DFT results

Q: What does DFT (r2SCAN) give for a strontium titanium trioxide(0 1 1) slab (Imma) (top layer SrO (out of SrO2), then O, from the bulk band edges)?
A: The surface ionization energy is 5.09 eV.
When SrTiO3 (cubic perovskite, Pm-3m) is measured, the surface ionisation energy is 7.5 eV ((001) face, photoelectron spectroscopy).

Q: What does hybrid DFT (HSE06) give for a Bi2BaF8(1 1 0) slab (C2/m) (top layer F, then BiF, from the bulk band edges)?
A: The surface ionization energy is 7.61 eV.

Task: estimate the DFT (PBEsol) result for the (11-20) surface of SnSi3C2Ge2 (P3m1) (3.6 Å film).
Answer: surface ionization energy 5.00 eV

Task: estimate the hybrid DFT (HSE06) result for the (010) surface of SiTe2 (Ibam) (ending in Te over Si, from the bulk band edges).
Answer: surface ionization energy 5.45 eV

Task: estimate the r2SCAN+rVV10 result for the (001) surface of NH4NaSO4·2H2O (P212121) (ending in H over H and 2 O, from the bulk band edges).
Answer: surface ionization energy 7.05 eV

Q: What does r2SCAN+rVV10 give for a trimagnesium diantimonide(10-11) slab (P-3m1) (top layer Mg, then Sb, from the bulk band edges)?
A: The surface ionization energy is 3.74 eV.
In experiments on Mg3Sb2 (P-3m1), the surface ionisation energy is 3.8 eV (photoemission threshold).

Q: What does TASK give for the (101) surface of RbCaCl3 (P4/mbm) (8.7 Å film)?
A: The surface ionization energy is 7.55 eV.

Q: What does optB86b-vdW give for a CdPb3S2Se2(11-20) slab (R-3m) (10.4 Å film)?
A: The surface ionization energy is 4.92 eV.

Q: What does hybrid DFT (HSE06) give for an AlAuSe2(2 1 1) slab (P42/m) (top layer Al, then Se, from the bulk band edges)?
A: The surface ionization energy is 6.62 eV.

Q: What does hybrid DFT (HSE06) give for a wurtzite zinc telluride(11-20) slab (P63mc) (top layer ZnTe, then ZnTe, from the bulk band edges)?
A: The surface ionization energy is 5.53 eV.
In the lab, ZnTe (F-43m) shows a surface ionisation energy of 5.79 eV.

Q: What does hybrid DFT (HSE06) give for a lanthanum oxycyanamide(10-10) slab (P-3m1) (top layer half a plane of CN2, then LaO, from the bulk band edges)?
A: The surface ionization energy is 6.28 eV.

Task: estimate the DFT (r2SCAN) result for a BeMgO2(0 1 0) slab (Pna21) (top layer O, then MgBe, from the bulk band edges).
Answer: surface ionization energy 6.36 eV

Task: estimate the hybrid DFT (HSE06) result for a HgMg3Te4(2 1 0) slab (P-43m) (top layer Hg (out of MgHg), then half a plane of Te, half a plane of Mg and 2 Te, from the bulk band edges).
Answer: surface ionization energy 5.88 eV

Q: What does r2SCAN+rVV10 give for a cubic tripotassium antimonide(1 1 0) slab (top layer K3Sb, then K3Sb, from the bulk band edges)?
A: The surface ionization energy is 3.15 eV.
Experimentally, K3Sb (phase not stated) has a surface ionisation energy of 2.6 eV (film, photoelectric threshold energy, photoemission threshold).

Task: estimate the r2SCAN+rVV10 result for a GaIn4Mg10Na5Te20(0 1 0) slab (Pmn21).
Answer: surface ionization energy 5.47 eV

Q: What does hybrid DFT (HSE06) give for an Y2CoS2O14Te2(0 0 1) slab (P-1) (top layer Y, then O, from the bulk band edges)?
A: The surface ionization energy is 7.54 eV.